Computed values

| Formula | Symmetry | experiment | Functional | Formation energy per atom [eV per atom] |
|---|---|---|---|---|
| NbCaBa2O6 | C2/m | - | DFT (PBEsol) | -2.9 |
| VB3 | R-3m | - | r2SCAN meta-GGA | -0.4 |
| RhHf | Pmma | RhHf (Pm-3m): formation enthalpy -191.6 kJ/mol (experimental value quoted from Topor and Kleppa) | SOGGA | -0.8 |
| CuC10N2H6I4Br2 | P-1 | - | r2SCAN+rVV10 | 0.1 |